delafossite silver chromite (AgCrO2) was studied in r2SCAN+U, where its isochoric heat capacity (50 K) equals 14.0 J/(mol K), its isochoric heat capacity (100 K) equals 30.8 J/(mol K), its isochoric heat capacity (200 K) equals 59.2 J/(mol K), its isochoric heat capacity (298 K) equals 76.0 J/(mol K), its isochoric heat capacity (600 K) equals 92.4 J/(mol K) and its isochoric heat capacity (1000 K) equals 97.2 J/(mol K).
Within r²SCAN, W3Rh5 (space group Cmmm, #65) is found to have an energy above hull of 86 meV/atom, a cohesive energy of 6.55 eV/atom, a states at Fermi level of 0.79 per eV per atom, an unenhanced Sommerfeld coefficient of 14.88 mJ/(mol K²), a density of 15.38 g/cm³ and a formation energy with spin-orbit coupling of -0.152 eV/atom.
NbSe2 (niobium diselenide) (space group P6_3mc, #186) was studied in PBEsol+DMFT, where its electronic heat capacity coefficient γ equals 7.902 mJ/(mol K²). As measured, NbSe2 (P63/mmc) has a Sommerfeld coefficient of 19.08 mJ/(mol K²) (from 0.6 to 10 K, by relaxation calorimetry, on a single crystal).
Pd9PtBi2 (space group P4/mmm, #123) was studied in r²SCAN, where its energy above hull equals 22 meV/atom, its cohesive energy equals 4.09 eV/atom, its states at Fermi level equals 0.63 per eV per atom, its unenhanced Sommerfeld coefficient equals 17.9 mJ/(mol K²), its density equals 13.22 g/cm³ and its formation energy with spin-orbit coupling equals -0.127 eV/atom.
Within r²SCAN, SrAgAl3 (space group Cmcm, #63) is found to have an energy above hull of 0.0 meV/atom, a cohesive energy of 3.39 eV/atom, a states at Fermi level of 0.34 per eV per atom, an unenhanced Sommerfeld coefficient of 4.00 mJ/(mol K²) and a density of 4.22 g/cm³.
Within r²SCAN, BaRhAl (space group Pnma) is found to have an energy above hull of 267 meV/atom, a cohesive energy of 4.20 eV/atom, a states at Fermi level of 0.62 per eV per atom, an unenhanced Sommerfeld coefficient of 4.41 mJ/(mol K²) and a density of 5.73 g/cm³.
Within PBEsol+DMFT, the (11-20) PtPdNi2 surface (space group R-3m, #166) (5.3 Å thick layer) is found to have an electronic heat capacity coefficient γ of 53.16 mJ/(mol K²).
Within r²SCAN, Sr3Cu2Zn2As4 (space group P-3m1) is found to have a vibrational entropy (50 K) of 46 J/(mol K), a vibrational entropy (100 K) of 152 J/(mol K), a vibrational entropy (200 K) of 311 J/(mol K), a vibrational entropy (298 K) of 415 J/(mol K), a vibrational entropy (600 K) of 603 J/(mol K) and a vibrational entropy (1000 K) of 741 J/(mol K).
W2Mo2Ni (space group P1, #1) was studied in PBEsol+DMFT, where its electronic heat capacity coefficient γ equals 14.060 mJ/(mol K²).
Mn6NiRh (space group P4/mmm) was studied in r²SCAN, where its energy above hull equals 18 meV/atom, its cohesive energy equals 3.90 eV/atom, its states at Fermi level equals 0.48 per eV per atom, its unenhanced Sommerfeld coefficient equals 9.12 mJ/(mol K²) and its density equals 7.60 g/cm³.
CaAu3Al2 (space group Pnma, #62) was studied in r²SCAN, where its energy above hull equals 8 meV/atom, its cohesive energy equals 3.91 eV/atom, its states at Fermi level equals 0.37 per eV per atom, its unenhanced Sommerfeld coefficient equals 5.22 mJ/(mol K²), its density equals 9.46 g/cm³ and its formation energy with spin-orbit coupling equals -0.682 eV/atom.
AgGeTeS (space group Cm, #8) was studied in r2SCAN+rVV10, where its energy above hull equals 106 meV/atom, its cohesive energy equals 3.29 eV/atom, its states at Fermi level equals 0.17 per eV per atom, its unenhanced Sommerfeld coefficient equals 1.64 mJ/(mol K²), its density equals 5.67 g/cm³ and its formation energy with spin-orbit coupling equals -0.088 eV/atom.
Within PBEsol+DMFT, HfNi4Zn2Ge (space group P4/mmm, #123) is found to have an electronic heat capacity coefficient γ of 11.880 mJ/(mol K²).
Ca2AuP (space group Amm2, #38) was studied in r²SCAN, where its energy above hull equals 69 meV/atom, its cohesive energy equals 3.80 eV/atom, its states at Fermi level equals 0.13 per eV per atom, its unenhanced Sommerfeld coefficient equals 1.24 mJ/(mol K²), its density equals 5.43 g/cm³ and its formation energy with spin-orbit coupling equals -1.058 eV/atom.
amorphous Si65La18Ti11Zr6 oxide was studied in r2SCAN+rVV10 (remark: a learned potential made the glass), where its vibrational entropy at 300 K equals 2.02 k_B per atom and its zero-point energy equals 90.6 meV/atom.
Within r2SCAN with the coupling to phonons, alpha-magnesium is found to have a Sommerfeld coefficient γ in r2SCAN, with any correction for spin-orbit coupling of 1.09 mJ/(mol K²). Measurements on it find a Sommerfeld coefficient of 1.3 mJ/(mol K²) (from the heat capacity).
Y3TiGa12 (space group P4/mmm, #123) was studied in r²SCAN, where its energy above hull equals 62 meV/atom, its cohesive energy equals 3.67 eV/atom, its states at Fermi level equals 0.40 per eV per atom, its unenhanced Sommerfeld coefficient equals 15.0 mJ/(mol K²) and its density equals 6.57 g/cm³.
KPrF4 (space group Pnma, #62) was studied in r²SCAN, where its isochoric heat capacity (50 K) equals 25.8 J/(mol K), its isochoric heat capacity (100 K) equals 71.4 J/(mol K), its isochoric heat capacity (200 K) equals 118.2 J/(mol K), its isochoric heat capacity (298 K) equals 133.8 J/(mol K), its isochoric heat capacity (600 K) equals 145.2 J/(mol K) and its isochoric heat capacity (1000 K) equals 148.2 J/(mol K).
a-NiTiP (atomic ratio Ni:Ti:P = 63:21:16) was studied in r²SCAN (remark: a learned potential made the glass), where its states at Fermi level equals 0.67 per eV per atom and its bare Sommerfeld coefficient equals 1.9 ×10⁻⁴ k_B/K per atom.
Within r²SCAN, SrNiGe2 (space group R-3m, #166) is found to have an energy above hull of 16 meV/atom, a cohesive energy of 4.08 eV/atom, a states at Fermi level of 0.30 per eV per atom, an unenhanced Sommerfeld coefficient of 2.88 mJ/(mol K²) and a density of 5.99 g/cm³.
Within r2SCAN+rVV10, KPdPS4 (space group P4_2/mnm, #136) is found to have a vibrational entropy (50 K) of 35.0 J/(mol K), a vibrational entropy (100 K) of 82.6 J/(mol K), a vibrational entropy (200 K) of 160.3 J/(mol K), a vibrational entropy (298 K) of 217.0 J/(mol K), a vibrational entropy (600 K) of 329.7 J/(mol K) and a vibrational entropy (1000 K) of 417.2 J/(mol K).
Within r²SCAN, VNiSi (space group Pnma) is found to have an isochoric heat capacity (50 K) of 6.9 J/(mol K), an isochoric heat capacity (100 K) of 28.2 J/(mol K), an isochoric heat capacity (200 K) of 54.3 J/(mol K), an isochoric heat capacity (298 K) of 64.2 J/(mol K), an isochoric heat capacity (600 K) of 72.0 J/(mol K) and an isochoric heat capacity (1000 K) of 73.8 J/(mol K).
Hf4AuIn (space group P4/mmm) was studied in r²SCAN, where its energy above hull equals 9 meV/atom, its cohesive energy equals 5.54 eV/atom, its states at Fermi level equals 0.55 per eV per atom, its unenhanced Sommerfeld coefficient equals 7.74 mJ/(mol K²), its density equals 13.38 g/cm³ and its formation energy with spin-orbit coupling equals -0.341 eV/atom.
Within PBEsol+DMFT, Ta2RhTe6 (space group C2/m, #12) is found to have an electronic heat capacity coefficient γ of 10.368 mJ/(mol K²).
Within r²SCAN, Sc3ZnAl3 (space group Imm2, #44) is found to have an energy above hull of 29 meV/atom, a cohesive energy of 3.93 eV/atom, a states at Fermi level of 0.61 per eV per atom, an unenhanced Sommerfeld coefficient of 10.08 mJ/(mol K²) and a density of 3.50 g/cm³.
Within r²SCAN, Fe5NiAl6 (space group Cmmm, #65) is found to have an energy above hull of 44 meV/atom, a cohesive energy of 4.41 eV/atom, a states at Fermi level of 0.42 per eV per atom, an unenhanced Sommerfeld coefficient of 11.9 mJ/(mol K²) and a density of 5.50 g/cm³.
Within GGA-PBEsol, AlN (aluminum nitride) is found to have a mean linear thermal expansion coefficient at 300 K of 2.986 10⁻⁶/K, a mean Grüneisen parameter at 300 K of 0.747, a heat capacity at constant pressure at 300 K of 30.58 J/(mol K) and an entropy at 298.15 K of 20.86 J/(mol K). In experiments on it, the linear thermal expansion coefficient is 4.6 10⁻⁶/K (ceramic, 98% AlN), the heat capacity is 30.6 J/(mol K) (wurtzite, 300 K) and the standard entropy is 20.2 J/(mol K) (298.15 K, evaluated compilation).
Within r²SCAN, La2Pt3ZnAl4 (space group P-4m2, #115) is found to have an energy above hull of 17 meV/atom, a cohesive energy of 5.11 eV/atom, a states at Fermi level of 0.70 per eV per atom, an unenhanced Sommerfeld coefficient of 16.6 mJ/(mol K²), a density of 8.76 g/cm³ and a formation energy with spin-orbit coupling of -1.025 eV/atom.
Within r²SCAN, Na8AuHg2 (space group C2/m) is found to have an energy above hull of 11 meV/atom, a cohesive energy of 1.35 eV/atom, a states at Fermi level of 0.36 per eV per atom, an unenhanced Sommerfeld coefficient of 9.2 mJ/(mol K²), a density of 4.20 g/cm³ and a formation energy with spin-orbit coupling of -0.189 eV/atom.
Within PBEsol+DMFT, TaTi (space group P4/nmm, #129) is found to have an electronic heat capacity coefficient γ of 10.374 mJ/(mol K²).
HfVSi (space group P4/nmm, #129) was studied in r²SCAN, where its isochoric heat capacity (50 K) equals 12.3 J/(mol K), its isochoric heat capacity (100 K) equals 33.3 J/(mol K), its isochoric heat capacity (200 K) equals 57.0 J/(mol K), its isochoric heat capacity (298 K) equals 65.7 J/(mol K), its isochoric heat capacity (600 K) equals 72.3 J/(mol K) and its isochoric heat capacity (1000 K) equals 73.8 J/(mol K).
non-crystalline InSiTe (atomic ratio In:Si:Te = 12:35:53) was studied in r2SCAN+rVV10 (remark: a learned potential made the glass), where its vibrational entropy at 300 K equals 4.82 k_B per atom and its zero-point energy equals 31.8 meV/atom.